First-principles data

compound, space group, system, measured, theory, remark, result
Y2ScNi2 intermetallic, C2/m, -, -, r²SCAN, -, shear modulus 26.0 GPa; Young's modulus 69.5 GPa; Poisson ratio 0.34; density 5.36 g/cm³; hydrostatic bulk modulus 70.3 GPa; universal anisotropy index 0.49
C26H24MnN6O2S2 (0 0 1) surface, P-1, "terminated by half a plane of Mn over H, CN, N, C, C2H and HN", -, r2SCAN+rVV10, -, surface energy 0.58 J/m2
Ge2SiS4, P2_1/c, negative charge carriers (e⁻), -, HSE06+SOC, -, highest power factor over relaxation time (300 K) 22 ×10¹⁰ W/(m K² s); highest power factor over relaxation time (600 K) 44 ×10¹⁰ W/(m K² s); highest power factor over relaxation time (900 K) 54 ×10¹⁰ W/(m K² s)
Hg3Se2Br2, C2/m, -, volume 28.79 Å³/atom (diffraction), HSE06, -, volume 31.7 Å³/atom
Hf4SiAs, P4/mcc, -, -, r²SCAN, -, plasma frequency 3.76 eV; rms Fermi velocity 5.50 ×10⁵ m/s; resistivity times mean free path 21.1 ×10⁻¹⁶ Ω m²; lowest plasma frequency 2.26 eV; highest plasma frequency 5.67 eV; resistivity times mean free path along best axis 10.1 ×10⁻¹⁶ Ω m²
strontium cadmium arsenide Sr2CdAs2, Cmc2_1, -, -, r2SCAN+rVV10 and r2SCAN, -, largest shear thickness coupling k2 8.7 %; largest clamped film e31f 0.80 C/m²; largest harvesting figure 4.5 GPa
calcium arsenide CaAs2, P2_1/m, calculated at 300 K, -, r²SCAN, -, lattice thermal conductivity within one 100 nm grain (a) 1.6 W/(m K); lattice thermal conductivity within one 100 nm grain (b) 4.4 W/(m K); lattice thermal conductivity within one 100 nm grain (c) 1.3 W/(m K)
rubidium cadmium fluoride RbCd2F6, P-31m, -, -, r²SCAN, -, interband ε2 (0.5 eV) 3.8; interband ε2 (0.75 eV) 0.05; interband ε2 (1 eV) 0.34; interband ε2 (1.25 eV) 3.9; interband ε2 (1.5 eV) 4.0; interband ε2 (2 eV) 2.4
"non-crystalline Si–N–H (53 at.% Si, 30 at.% N and 17 at.% H, 2.178 g/cm3)", -, -, -, r2SCAN+rVV10, a learned potential made the glass, Cahill-Pohl minimum thermal conductivity at 300 K 1.2 W/(m K); Cahill-Pohl minimum thermal conductivity at high temperature 1.5 W/(m K); longitudinal speed of sound 7.56 km/s; transverse speed of sound 4.50 km/s
Co6BGa2, P-62m, no spin, -, AM05, -, density of states within about 0.2 eV of the Fermi level 1.832 states/eV per atom
NiZnSi, P42/mmc, -, -, PBEsol+DMFT, -, computed band gap 0.00 eV
Ba2ScO3F, I4mm, point defect V_Sc, -, r2SCAN with HSE06 band edges, -, emission width at 300 K (electron capture at charge -2) 0.49 eV
Ru4IrCu3Al8 intermetallic, Amm2, -, -, optPBE-vdW, -, density of states within about 0.4 eV of the Fermi level 0.371 states/eV per atom
Cu2Ag5Au5 intermetallic, C2/m, -, -, r²SCAN, -, interband ε2 (0.5 eV) 101; interband ε2 (0.75 eV) 29; interband ε2 (1 eV) 12; interband ε2 (1.25 eV) 5.8; interband ε2 (1.5 eV) 3.3; interband ε2 (2 eV) 2.3
rhombohedral zinc indium sulfide, R3m, -, "refractive index 2.5 (single crystal, at 480 nm, interference fringes at 10 micrometre wavelength); ZnIn2S4 (phase not stated): electronic permittivity 6 (in the basal plane, 300 K, uniaxial (non-spinel) modification, infrared)", r2SCAN+rVV10 shifted to the HSE06 gap, -, refractive index at long wavelengths 2.57; electronic permittivity 6.60; refractive index at 589 nm 2.80; birefringence at long wavelengths 0.182; birefringence at 589 nm 0.437; onset of direct absorption at 1 per μm 1.71 eV
magnesium calcium fluoride MgCa2F6, P-31m, uniaxial strain ∥ [0001]: -1.5%, -, HSE06+BSE, -, binding energy of the lowest direct exciton 1.515 eV; energy of the lowest bright exciton 7.494 eV; refractive index at 589 nm with excitons 1.512
Nb3AlC, Cmcm, -, -, r²SCAN, -, permittivity at 633 nm (ε1) 4.1; permittivity at 633 nm (ε2) 22
yttrium gallium germanide Y5Ga2Ge, I4/mcm, -, -, r²SCAN, -, wavelength (dip in reflectance) 410 nm; reflectance (dip in reflectance) 34 %
YAgOTe, P4/nmm, (001) surface, -, r²SCAN, may be polar, surface energy 0.66 J/m2
C14H10Cl2N2, P2_1/c, -, -, r2SCAN+rVV10, -, electron mass (along b) 3.7 m_e; electron mass (along a) 5.8 m_e
Li4Zn4As3P, Cm, -, -, MACE-MPA-0+D3(BJ) (machine-learned potential), -, shear modulus (Hill average) 28.40 GPa; Young's modulus (Hill average) 75.23 GPa; highest zone-centre vibration of the computed cell 322.3 cm⁻¹; energy of mixing from LiZnAs and LiZnP in the P63mc structure 2.725 meV/atom; Poisson's ratio (Hill average) 0.325; longitudinal speed of sound in a polycrystal 4.800 km/s
BiSiTe3, P-31m, "I on Te's site, in the growth that favours it most", -, r2SCAN+rVV10 with HSE06 band edges, -, formation energy with Fermi level in mid gap 1.15 eV
Hf2MnZn intermetallic, P4/mmm, -, -, r²SCAN, -, states at Fermi level with spin-orbit coupling 0.50 per eV per atom; cohesive energy with spin-orbit coupling 4.35 eV/atom
CaFeO2Cl (2 0 -1) surface, C2/m, terminated by OCl over Fe, -, r2SCAN+U, -, surface energy 0.66 J/m2